P2Te2O9 [Cc, #9]; r²SCAN; average linear thermal expansion coefficient at 300 K 9.7 10⁻⁶/K; mean coefficient of linear thermal expansion from 300 to 1000 K 11.3 10⁻⁶/K; α_L (full QHA, 300 K) 10.1 10⁻⁶/K; Gruneisen constant at 300 K 0.76; thermal pressure slope α_V·K_T at 300 K 1.6 MPa/K; ZPE-induced relative change in equilibrium volume 0.87 % of volume
CaAl2O(BO3)2 [R-3c]; r²SCAN; average linear thermal expansion coefficient at 300 K 0.0 10⁻⁶/K; mean coefficient of linear thermal expansion from 300 to 1000 K 1.4 10⁻⁶/K; α_L (full QHA, 300 K) -0.1 10⁻⁶/K; Gruneisen constant at 300 K -0.01; thermal pressure slope α_V·K_T at 300 K -0.01 MPa/K; ZPE-induced relative change in equilibrium volume 0.70 % of volume
4H-carborundum; r²SCAN; average linear thermal expansion coefficient at 300 K 2.5 10⁻⁶/K; mean coefficient of linear thermal expansion from 300 to 1000 K 4.3 10⁻⁶/K; α_L (full QHA, 300 K) 2.5 10⁻⁶/K; Gruneisen constant at 300 K 0.77; thermal pressure slope α_V·K_T at 300 K 1.6 MPa/K; ZPE-induced relative change in equilibrium volume 0.81 % of volume [lab value: linear thermal expansion coefficient 4 10⁻⁶/K (4H); SiC (phase not stated): Grüneisen parameter 0.76 (300 K)]
In8RhCe2 [P4/mmm, #123]; r²SCAN; average linear thermal expansion coefficient at 300 K 14.1 10⁻⁶/K; mean coefficient of linear thermal expansion from 300 to 1000 K 14.3 10⁻⁶/K; α_L (full QHA, 300 K) 15.4 10⁻⁶/K; Gruneisen constant at 300 K 1.65; thermal pressure slope α_V·K_T at 300 K 2.8 MPa/K; ZPE-induced relative change in equilibrium volume 0.34 % of volume
SiO2 [C2221]; r²SCAN; average linear thermal expansion coefficient at 300 K -1.5 10⁻⁶/K; mean coefficient of linear thermal expansion from 300 to 1000 K 0.9 10⁻⁶/K; Gruneisen constant at 300 K -0.05; thermal pressure slope α_V·K_T at 300 K -0.09 MPa/K; ZPE-induced relative change in equilibrium volume 1.10 % of volume; V(300 K) 14.98 Å^3/atom [lab value: volume 15.08 Å³/atom (diffraction); SiO2 (amorphous, silica glass): linear thermal expansion coefficient 0.55 10⁻⁶/K; SiO2 (quartz, P3121): Grüneisen parameter 0.675 (298 K)]